crystal & space group & system & experiment & functional & remark & result \\
\hline
B1 potassium hydride (KH) & - & - & linear thermal expansion coefficient = 39 10⁻⁶/K (293 to 673 K), heat capacity = 37.91 J/(mol K) & PET-OMAD-S (machine-learned potential) & doubtful & orientation-averaged linear thermal expansion coefficient α$_{L}$(300 K) 45.40 ×10⁻⁶ K⁻¹; Grüneisen constant γ at 300 K 1.387; heat capacity at constant pressure (300 K) 39.66 J/(mol K); S at 298.15 K 52.62 J/(mol K) \\
K$_{2}$MgSiS$_{4}$ & I$\bar{4}$2m & - & - & PET-MAD, harmonic, at constant volume, on a structure that the potential relaxed and DFT didn't & - & harmonic phonon heat capacity at 298 K calculated with a machine-learned potential 176.8 J/(mol K) \\
NaHg$_{2}$Cd & Cmcm & - & - & PET-MAD, quasi-harmonic to first order, at constant pressure (on a structure that the potential relaxed and DFT didn't) & - & MLIP-predicted specific heat at constant pressure at 300 K 107.2 J/(mol K) \\
CaPtAs & I4$_{1}$md & - & - & PET-OMAD, quasi-harmonic to first order, at constant pressure (on a structure that the potential relaxed and DFT didn't) & - & MLIP-predicted specific heat at constant pressure at 300 K 73.8 J/(mol K) \\
layered perovskite Sr2RuO4 & I4/mmm & - & Sommerfeld coefficient = 38.99 mJ/(mol K²) (K2NiF4-type, specific heat) & PBEsol+DMFT at 600 K, paramagnetic & - & DMFT mass enhancement 2.2; DMFT electronic specific heat coefficient per formula unit 21.1 mJ/(mol K²); max. local √⟨m_z²⟩ (DMFT) 1.79 μB; largest dynamically screened local magnetic moment along a single axis in the paramagnetic phase (DMFT) 1.0 μB; charge gap of the paramagnetic DMFT solution 0.0 eV \\
tin monosulfide (SnS) & P2$_{1}$/m & - & SnS (Pnma): heat capacity = 49.3 J/(mol K) (298 K) & PET-MAD, harmonic, at constant volume, on a structure that the potential relaxed and DFT didn't & - & harmonic phonon heat capacity at 298 K calculated with a machine-learned potential 47.6 J/(mol K) \\
LaC$_{6}$ & P6$_{3}$/mmc & - & - & PBEsol, harmonic & - & edge ratio ν$_{high}$/ν$_{low}$ of the lowest-frequency vibrational band gap calculated with PBEsol (1 if no gap opens) 1; phonon zero-point energy (ZPE) with the PBEsol functional 140.1 meV/atom; S$_{vib}$ (298 K, PBEsol) 81.2 J/(mol K) \\
ZrNb$_{3}$C$_{4}$ & Pm$\bar{3}$m & - & - & DFT (PBEsol) & - & orientation-averaged linear thermal expansion coefficient α$_{L}$(300 K) 5.530 ×10⁻⁶ K⁻¹; Grüneisen constant γ at 300 K 1.833; heat capacity at constant pressure (300 K) 149.84 J/(mol K); S at 298.15 K 133.84 J/(mol K) \\
NiCu$_{2}$Al & P2/m & - & - & PET-OMAD-S (machine-learned potential) & - & frequency of the lowest Γ-point optical mode (negative values denote imaginary frequencies) 99.12 cm-1; orientation-averaged linear thermal expansion coefficient α$_{L}$(300 K) 13.16 ×10⁻⁶ K⁻¹; Grüneisen constant γ at 300 K 1.812; heat capacity at constant pressure (300 K) 93.56 J/(mol K); S at 298.15 K 115.88 J/(mol K) \\
LiV$_{2}$H$_{6}$ & Immm & element: H & - & a learned potential, harmonic, at constant volume, on a structure that the potential relaxed and DFT didn't & - & harmonic phonon heat capacity at 298 K calculated with a machine-learned potential 81.9 J/(mol K) \\
AgAl & P$\bar{3}$m1 & - & - & DFT (PBEsol) & - & S at 298.15 K 71.18 J/(mol K) \\
Er2NiGa3 & Cm & - & - & PBEsol, quasi-harmonic to first order, at constant pressure, with the electrons' part, if any & - & isobaric heat capacity C$_{p}$ at 300 K (PBEsol) 148.8 J/(mol K) \\
sodium hydrogen difluoride (NaHF2) & R$\bar{3}$m & at p = 2 GPa & NaHF2 (R-3m) at ambient pressure: heat capacity = 75 J/(mol K) (298 K), standard entropy = 90.92 J/(mol K) (298 K) & DFT (PBEsol) & - & frequency of the lowest Γ-point optical mode (negative values denote imaginary frequencies) 167.4 cm-1; orientation-averaged linear thermal expansion coefficient α$_{L}$(300 K) 19.93 ×10⁻⁶ K⁻¹; basal-plane linear expansion coefficient α$_{⊥}$ at 300 K 30.76 ×10⁻⁶ K⁻¹; Grüneisen constant γ at 300 K 0.968; heat capacity at constant pressure (300 K) 68.72 J/(mol K); S at 298.15 K 83.44 J/(mol K) \\
Rb$_{2}$CuC$_{3}$ & R3m & - & - & a learned potential, harmonic, at constant volume, on a structure that the potential relaxed and DFT didn't & - & harmonic phonon heat capacity at 298 K calculated with a machine-learned potential 124.2 J/(mol K) \\
B1 barium sulfide (BaS) & - & - & linear thermal expansion coefficient = 12 10⁻⁶/K (cubic, 298 to 1273 K), heat capacity = 49.37 J/(mol K) (298 K), standard entropy = 18.7 cal/(mol K) (298.15 K, low-temperature calorimetry) & DFT (PBE) & - & orientation-averaged linear thermal expansion coefficient α$_{L}$(300 K) 14.66 ×10⁻⁶ K⁻¹; Grüneisen constant γ at 300 K 1.537; heat capacity at constant pressure (300 K) 49.16 J/(mol K); S at 298.15 K 80.86 J/(mol K) \\
scheelite-type lead molybdate (PbMoO4) & - & - & linear thermal expansion coefficient = 18.7 10⁻⁶/K (powder, 298 to 1173 K, high-temperature X-ray diffraction), Grüneisen parameter = 1.393 (298 K, Hill average from single-crystal elastic constants, ultrasonic pulse), heat capacity = 119.7 J/(mol K) (298.15 K), standard entropy = 166.1 J/(mol K) (wulfenite, 298 K) & DFT (PBEsol) & - & orientation-averaged linear thermal expansion coefficient α$_{L}$(300 K) 15.84 ×10⁻⁶ K⁻¹; Grüneisen constant γ at 300 K 1.580; heat capacity at constant pressure (300 K) 120.72 J/(mol K); S at 298.15 K 159.30 J/(mol K) \\
c-boron nitride (BN) & - & at p = 20 GPa & BN (F-43m) at ambient pressure: heat capacity = 16 J/(mol K) (at 300 K); BN (cubic (zincblende), F-43m) at ambient pressure: linear thermal expansion coefficient = 3.5 10⁻⁶/K (273 to 673 K, approximate); BN (hexagonal, P63/mmc) at ambient pressure: standard entropy = 14.8 J/(mol K) (298 K) & DFT (PBEsol) & - & orientation-averaged linear thermal expansion coefficient α$_{L}$(300 K) 1.210 ×10⁻⁶ K⁻¹; Grüneisen constant γ at 300 K 0.749; heat capacity at constant pressure (300 K) 14.990 J/(mol K); S at 298.15 K 6.146 J/(mol K) \\
cubic BAs & F-43m & at 6 GPa & BAs (F-43m) at ambient pressure: linear thermal expansion coefficient = 3.6 10⁻⁶/K (298 K, X-ray and neutron diffraction), Grüneisen parameter = 0.82 (295 K, from measured expansion), heat capacity = 34.98 J/(mol K) (300 K, handbook value), standard entropy = 31.5 J/(mol K) (298 K) & DFT (PBE) & - & orientation-averaged linear thermal expansion coefficient α$_{L}$(300 K) 3.421 ×10⁻⁶ K⁻¹; Grüneisen constant γ at 300 K 0.768; heat capacity at constant pressure (300 K) 33.82 J/(mol K); S at 298.15 K 30.92 J/(mol K) \\
hexagonal vanadium diboride (VB2) & - & at p = 5 GPa & VB2 (P6/mmm) at ambient pressure: standard entropy = 30.12 J/(mol K) (298.15 K) & PET-OMAD-S (machine-learned potential) & - & S at 298.15 K 30.84 J/(mol K) \\
ErBeSi & P6$_{3}$/mmc & - & - & PBEsol, quasi-harmonic to first order, at constant pressure, with the electrons' part, if any & - & isobaric heat capacity C$_{p}$ at 300 K (PBEsol) 63.3 J/(mol K) \\
GaAlTeO$_{6}$ & P4$_{2}$nm & temperature: 300 & - & PET-OMAD, anharmonic (SCPH), at 300 K, on a structure that the potential relaxed and DFT didn't & - & volume at 300 K from SCPH with a machine-learned potential 10.45 Å3/atom; vibrational entropy at 300 K from SCPH with a machine-learning potential 137.7 J/(mol K) \\
TaCO$_{4}$ & Cmmm & - & - & PBEsol, harmonic & - & edge ratio ν$_{high}$/ν$_{low}$ of the lowest-frequency vibrational band gap calculated with PBEsol (1 if no gap opens) 1.06; phonon zero-point energy (ZPE) with the PBEsol functional 94.4 meV/atom; S$_{vib}$ (298 K, PBEsol) 109.2 J/(mol K) \\
Fe$_{3}$TiO$_{6}$ & P1 & - & - & PET-OMat, quasi-harmonic to first order, at constant pressure, on a structure that the potential relaxed and DFT didn't & - & MLIP-predicted specific heat at constant pressure at 300 K 204 J/(mol K) \\
LiRu$_{2}$Sb & Fm$\bar{3}$m & element: Sb & - & PBEsol, harmonic & - & edge ratio ν$_{high}$/ν$_{low}$ of the lowest-frequency vibrational band gap calculated with PBEsol (1 if no gap opens) 1.8; phonon zero-point energy (ZPE) with the PBEsol functional 41.8 meV/atom; S$_{vib}$ (298 K, PBEsol) 114.0 J/(mol K); constant-volume heat capacity at 298 K (PBEsol, harmonic approximation) 88.8 J/(mol K); average Sb vibrational frequency (PBEsol) 167 cm-1; PBEsol rms displacement of Sb along one axis at 298 K 0.069 Å \\
LiCu2Zn2Ga & P-3m1 & - & - & PBEsol, quasi-harmonic to first order, at constant pressure, with the electrons' part, if any & - & isobaric heat capacity C$_{p}$ at 300 K (PBEsol) 144.6 J/(mol K) \\
AlGa$_{2}$P$_{2}$As & I$\bar{4}$m2 & - & - & PET-OMAD-S (machine-learned potential) & - & frequency of the lowest Γ-point optical mode (negative values denote imaginary frequencies) 79.72 cm-1; orientation-averaged linear thermal expansion coefficient α$_{L}$(300 K) 4.752 ×10⁻⁶ K⁻¹; Grüneisen constant γ at 300 K 0.614; heat capacity at constant pressure (300 K) 132.48 J/(mol K); S at 298.15 K 163.98 J/(mol K) \\
CeMgF6 & P21/c & - & - & r2SCAN+U, harmonic, at constant volume & - & C$_{V}$ at 298 K (harmonic, r²SCAN+U) 171.2 J/(mol K) \\
potassium graphite (KC8) & P6/mmm & - & - & PBEsol, harmonic & - & edge ratio ν$_{high}$/ν$_{low}$ of the lowest-frequency vibrational band gap calculated with PBEsol (1 if no gap opens) 1; phonon zero-point energy (ZPE) with the PBEsol functional 146.0 meV/atom; S$_{vib}$ (298 K, PBEsol) 96.3 J/(mol K) \\
RuMo & P$\bar{6}$m2 & - & - & DFT (PBEsol) & - & S at 298.15 K 64.72 J/(mol K) \\
La$_{4}$Pt$_{2}$Au & Fdd2 & - & - & r2SCAN, harmonic & - & edge wavenumber ratio ν$_{high}$/ν$_{low}$ for the first gap in the r2SCAN lattice vibration spectrum (1 in the absence of a gap) 1; zero-point energy E$_{ZP}$ from r2SCAN phonons 13.8 meV/atom; phonon entropy at 298 K calculated with r2SCAN 374.5 J/(mol K) \\
Fe$_{2}$OF$_{3}$ & Amm2 & - & - & harmonic phonons (r2SCAN+U, with PBEsol+U's Born charges) & - & r2SCAN+U top-to-bottom frequency ratio of the first phonon gap (1 if gapless) 1; vibrational zero-point energy at the r2SCAN+U level 54.9 meV/atom; S$_{vib}$ (298 K, r2SCAN+U) 132.6 J/(mol K); C$_{V}$ at 298 K (harmonic, r²SCAN+U) 124.2 J/(mol K) \\
Cd3SnTe4 & P4/mmm & - & - & PET-OMAD-S (machine-learned potential) & - & frequency of the lowest Γ-point optical mode (negative values denote imaginary frequencies) 18.75 cm-1; orientation-averaged linear thermal expansion coefficient α$_{L}$(300 K) 19.86 ×10⁻⁶ K⁻¹; basal-plane linear expansion coefficient α$_{⊥}$ at 300 K 19.87 ×10⁻⁶ K⁻¹; CTE ∥ c at 300 K 19.85 ×10⁻⁶ K⁻¹; Grüneisen constant γ at 300 K 1.990; heat capacity at constant pressure (300 K) 203.84 J/(mol K) \\